First-principles data

compound; space group; method; result; experiment
RhRuCrSi; F-43m, no. 216; r2SCAN; "energy above hull 65 meV/atom; cohesive energy 5.45 eV/atom; states at Fermi level 0.89 per eV per atom; unenhanced Sommerfeld coefficient 8.36 mJ/(mol K²); density 9.10 g/cm³"; -
SrZrPd2; P4/mmm; r2SCAN; "energy above hull 40 meV/atom; cohesive energy 4.54 eV/atom; states at Fermi level 0.59 per eV per atom; unenhanced Sommerfeld coefficient 5.52 mJ/(mol K²); density 7.36 g/cm³"; -
Rh5PdTe8; F-43m, no. 216; r2SCAN; "energy above hull 0.0 meV/atom; cohesive energy 3.97 eV/atom; states at Fermi level 0.51 per eV per atom; unenhanced Sommerfeld coefficient 16.8 mJ/(mol K²); density 8.13 g/cm³; formation energy with spin-orbit coupling -0.428 eV/atom"; -
In5Zn3; P-1, no. 2; r2SCAN; "energy above hull 65 meV/atom; cohesive energy 2.00 eV/atom; states at Fermi level 0.34 per eV per atom; unenhanced Sommerfeld coefficient 6.48 mJ/(mol K²); density 7.02 g/cm³"; -
In5AgSr2; Cmcm, no. 63; r2SCAN; "energy above hull 56 meV/atom; cohesive energy 2.74 eV/atom; states at Fermi level 0.39 per eV per atom; unenhanced Sommerfeld coefficient 7.28 mJ/(mol K²); density 6.27 g/cm³"; -
ZrFe5; P6/mmm; r2SCAN; "energy above hull 88 meV/atom; cohesive energy 4.86 eV/atom; states at Fermi level 0.51 per eV per atom; unenhanced Sommerfeld coefficient 7.20 mJ/(mol K²); density 7.39 g/cm³"; -
Ca3PaPu2N6; C2/m; r2SCAN; "energy above hull 21 meV/atom; cohesive energy 5.55 eV/atom; states at Fermi level 0.36 per eV per atom; unenhanced Sommerfeld coefficient 10.3 mJ/(mol K²); density 8.29 g/cm³; formation energy with spin-orbit coupling -1.590 eV/atom"; -
Pt5Rh5Fe2; C2/m, no. 12; r2SCAN; "energy above hull 27 meV/atom; cohesive energy 5.57 eV/atom; states at Fermi level 0.88 per eV per atom; unenhanced Sommerfeld coefficient 25.0 mJ/(mol K²); density 15.58 g/cm³; formation energy with spin-orbit coupling -0.159 eV/atom"; -
MgSc2N; Cmcm, no. 63; r2SCAN; "energy above hull 59 meV/atom; cohesive energy 4.70 eV/atom; states at Fermi level 0.64 per eV per atom; unenhanced Sommerfeld coefficient 6.04 mJ/(mol K²); density 3.07 g/cm³"; -
Ba14Cu2In4N7; P2/m; r2SCAN+rVV10; "energy above hull 51 meV/atom; cohesive energy 3.67 eV/atom; states at Fermi level 0.15 per eV per atom; unenhanced Sommerfeld coefficient 9.7 mJ/(mol K²); density 5.52 g/cm³"; Ba14Cu2In4N7 (monoclinic, C2/m): density = 5.481 g/cm³ (single crystal, from X-ray cell)
ScPdGe; Pnma; r2SCAN; "energy above hull 15 meV/atom; cohesive energy 4.96 eV/atom; states at Fermi level 0.55 per eV per atom; unenhanced Sommerfeld coefficient 3.87 mJ/(mol K²); density 7.20 g/cm³"; ScPdGe (P-62m): Sommerfeld coefficient = 6.39 mJ/(mol K²) (from 1 to 5 K, from the heat capacity, on a polycrystal)
Mn2LaP2; I4/mmm, no. 139; r2SCAN; "energy above hull 9 meV/atom; cohesive energy 4.48 eV/atom; states at Fermi level 0.45 per eV per atom; unenhanced Sommerfeld coefficient 5.25 mJ/(mol K²); density 5.57 g/cm³"; -
Hf4Fe2Bi5; P2/m; r2SCAN+rVV10; "energy above hull 162 meV/atom; cohesive energy 4.56 eV/atom; states at Fermi level 0.48 per eV per atom; unenhanced Sommerfeld coefficient 12.5 mJ/(mol K²); density 10.44 g/cm³; formation energy with spin-orbit coupling -0.065 eV/atom"; -
In2PtPd; P4/mmm, no. 123; r2SCAN; "energy above hull 82 meV/atom; cohesive energy 4.17 eV/atom; states at Fermi level 0.32 per eV per atom; unenhanced Sommerfeld coefficient 2.96 mJ/(mol K²); density 12.56 g/cm³; formation energy with spin-orbit coupling -0.500 eV/atom"; -
Rh2Pt9Cu; P4/mmm; r2SCAN; "energy above hull 12 meV/atom; cohesive energy 5.54 eV/atom; states at Fermi level 1.33 per eV per atom; unenhanced Sommerfeld coefficient 37.6 mJ/(mol K²); density 18.99 g/cm³; formation energy with spin-orbit coupling -0.056 eV/atom"; -
Nb6W; R-3; r2SCAN; "energy above hull 11 meV/atom; cohesive energy 6.66 eV/atom; states at Fermi level 1.19 per eV per atom; unenhanced Sommerfeld coefficient 19.60 mJ/(mol K²); density 9.97 g/cm³; formation energy with spin-orbit coupling -0.002 eV/atom"; -
LaMgSi; Pnma; r2SCAN; "energy above hull 34 meV/atom; cohesive energy 4.01 eV/atom; states at Fermi level 0.48 per eV per atom; unenhanced Sommerfeld coefficient 3.36 mJ/(mol K²); density 4.33 g/cm³"; -
Ca2Cu7Ga3; P2/m; r2SCAN; "energy above hull 0.0 meV/atom; cohesive energy 3.58 eV/atom; states at Fermi level 0.43 per eV per atom; unenhanced Sommerfeld coefficient 12.1 mJ/(mol K²); density 6.54 g/cm³"; -
Bi2SnRh7Te2; C2/m, no. 12; r2SCAN; "energy above hull 74 meV/atom; cohesive energy 4.44 eV/atom; states at Fermi level 0.55 per eV per atom; unenhanced Sommerfeld coefficient 15.5 mJ/(mol K²); density 10.55 g/cm³; formation energy with spin-orbit coupling -0.211 eV/atom"; -
PdRhTi2; P4/mmm, no. 123; r2SCAN; "energy above hull 50 meV/atom; cohesive energy 5.37 eV/atom; states at Fermi level 0.88 per eV per atom; unenhanced Sommerfeld coefficient 8.28 mJ/(mol K²); density 8.40 g/cm³"; -
Pd9CoCr2; P4/mmm, no. 123; r2SCAN; "energy above hull 16 meV/atom; cohesive energy 4.15 eV/atom; states at Fermi level 1.23 per eV per atom; unenhanced Sommerfeld coefficient 34.7 mJ/(mol K²); density 10.63 g/cm³"; -
PdCa2Ba; Cmcm, no. 63; r2SCAN; "energy above hull 39 meV/atom; cohesive energy 2.95 eV/atom; states at Fermi level 0.49 per eV per atom; unenhanced Sommerfeld coefficient 4.64 mJ/(mol K²); density 3.71 g/cm³"; -
MnCu2Cs3Cl9; P-3m1, no. 164; r2SCAN+U+rVV10; "energy above hull 25 meV/atom; states at Fermi level 0.17 per eV per atom; unenhanced Sommerfeld coefficient 6.1 mJ/(mol K²); density 4.10 g/cm³"; -
PbPu3; Pm-3m, no. 221; r2SCAN; "energy above hull 0.0 meV/atom; cohesive energy 3.60 eV/atom; states at Fermi level 2.31 per eV per atom; unenhanced Sommerfeld coefficient 21.84 mJ/(mol K²); density 13.97 g/cm³; formation energy with spin-orbit coupling -0.410 eV/atom"; -